Simulation summary

Q: What does HSE06 give for triclinic sodium pyrosilicate (#1)?
A: The theoretical band gap is 4.9 eV.

Task: estimate the HSE06 result for rhombohedral octalithium stannate (#148).
Answer: theoretical band gap 6.0 eV

In experiments on ZnS (F-43m), the band gap is 3.68 eV (zincblende, 300 K).
Task: estimate the PBEsol result for cubic zinc sulphide.
Answer: theoretical band gap 2.1 eV

Task: estimate the HSE06 result for monoclinic Br6 Cu6 S10 W5 (#8).
Answer: theoretical band gap 2.2 eV

Task: estimate the r2SCAN result for CaLu2H4O2 (Imm2).
Answer: theoretical band gap 2.9 eV

Task: estimate the HSE06 result for LiAgPdI6 (R3).
Answer: theoretical band gap 0.9 eV

Q: What does PBE give for tetragonal Gd2 O10 Rb2 Ti3 (#139)?
A: The theoretical band gap is 1.9 eV.

In experiments on unstrained Ti2AlN (MAX phase, P63/mmc), the band gap is 0 eV (a metal, no gap).
Task: estimate the r2SCAN result for Ti2AlN (P63/mmc) (-2.4% biaxial strain in the (0001) plane).
Answer: theoretical band gap 0.0 eV

Task: estimate the HSE06 result for hexagonal Ag3 Ba3 Bi2 Sb1 (#187).
Answer: theoretical band gap 0.0 eV

Task: estimate the HSE06 result for BaY2Te4 (Pnma).
Answer: theoretical band gap 1.4 eV

Experiment gives LiCl (Fm-3m) a band gap of 9.4 eV (rock salt, mostly low-temperature values).
Q: What does PBE0@PBE give for B1 lithium chloride?
A: The theoretical band gap is 8.6 eV.

Task: estimate the HSE06 result for MoFeP2 (P63/mmc).
Answer: theoretical band gap 0.0 eV

In the lab, KTaO3 (Pm-3m) shows a band gap of 3.62 eV (perovskite, cubic, 286 K, second of two analyses, Faraday effect).
Task: estimate the PBE result for cubic perovskite KTO.
Answer: theoretical band gap 2.2 eV

In experiments on In0.5Al0.5N (alloy, wurtzite, P63mc), the optical gap is 2.56 eV (film, sputtered on sapphire, degenerate n-type 10^20-10^21 cm-3, Burstein-Moss shifted).
Q: What does PBE0@PBE give for rhombohedral ordered In0.5Al0.5N (#166)?
A: The theoretical band gap is 3.7 eV.

Experiment gives BiCoO3 (tetragonal perovskite, P4mm) a band gap of 1.7 eV (powder, soft X-ray emission and absorption).
Q: What does r²SCAN+U give for orthorhombic bismuth cobaltite (#62)?
A: The theoretical band gap is 1.1 eV.

Task: estimate the r²SCAN+U result for wolframite-type MnReO4.
Answer: theoretical band gap 0.0 eV

Q: What does r2SCAN give for cubic thallium tantalum selenide (#217)?
A: The theoretical band gap is 2.6 eV.

Task: estimate the HSE06 result for tetragonal cesium perchlorate (#137).
Answer: theoretical band gap 7.6 eV

Q: What does HSE06 give for orthorhombic Cu1 Na1 O1 (#63)?
A: The theoretical band gap is 2.4 eV.

Q: What does G0W0 with spin-orbit coupling give for tetragonal B2 Be1 Te4 (#82)?
A: The theoretical band gap is 1.5 eV.

Task: estimate the LDA (VWN) result for hexagonal Ag1 Li2 P1 (#194) (pressure: 4.5 GPa).
Answer: theoretical band gap 0.0 eV

Task: estimate the HSE06 result for monoclinic Na2 Te3 Th1 (#12).
Answer: theoretical band gap 2.3 eV

Q: What does HSE06 give for Ga2HfS4 (P-3m1)?
A: The theoretical band gap is 1.3 eV.

Q: What does r²SCAN+rVV10 give for tetragonal Ca3 In4 N3 (#139)?
A: The theoretical band gap is 0.0 eV.

Task: estimate the r2SCAN result for Sr3Mg4Hg2Ge6 (I4/mmm).
Answer: theoretical band gap 0.0 eV

Q: What does HSE06 give for cubic Ba2 O6 Pd1 W1 (#225)?
A: The theoretical band gap is 3.3 eV.

Q: What does HSE06 give for hexagonal Br3 Cs1 Nb1 (#194)?
A: The theoretical band gap is 2.3 eV.

Measurements on CaS (Fm-3m) find a band gap of 4.43 eV (NaCl type, single crystal, 2 K, indirect, X conduction band to Gamma valence band).
Task: estimate the GW (G0W0@LDA) result for B1 calcium sulphide.
Answer: theoretical band gap 4.1 eV

Q: What does an optimally tuned hybrid with spin-orbit coupling give for orthorhombic Ba1 Hf2 Pb1 S6 (#31)?
A: The theoretical band gap is 2.0 eV.

When SiC (P63mc) is measured, the band gap is 2.86 eV (8H, indirect, exciton gap).
Q: What does PBEsol give for 8H-silicon carbide (input structure: variant 2 in space group P63mc)?
A: The theoretical band gap is 1.7 eV.

Q: What does PBE give for orthorhombic Ge2 Ta1 Zr1 (#47)?
A: The theoretical band gap is 0.0 eV.

Experimentally, unstrained Nb3Sn (A15, Pm-3n) has a band gap of 0 eV (a metal, no gap).
Q: What does LDA give for cubic triniobium tin (+1% equibiaxial strain in (001))?
A: The theoretical band gap is 0.0 eV.